delafossite CuGaO2 | vdW-DF3-opt2 | theoretical band gap Eg 0.90 eV; vs experimental value: band gap 2.55 eV (powder, optical absorption)
Sn3Zn2SeTe4 in R3m, No. 160, cell parameters taken from Pb3Zn2SeTe4 | DFT (LDA) | theoretical band gap Eg 0.00 eV
CrZr3S8 in R-3m | DFT-HSE06 | theoretical band gap Eg 0.00 eV
Ag3PSe4 in P-43m, No. 215 | DFT-HSE06 (remark: doubtful) | theoretical band gap Eg 0.80 eV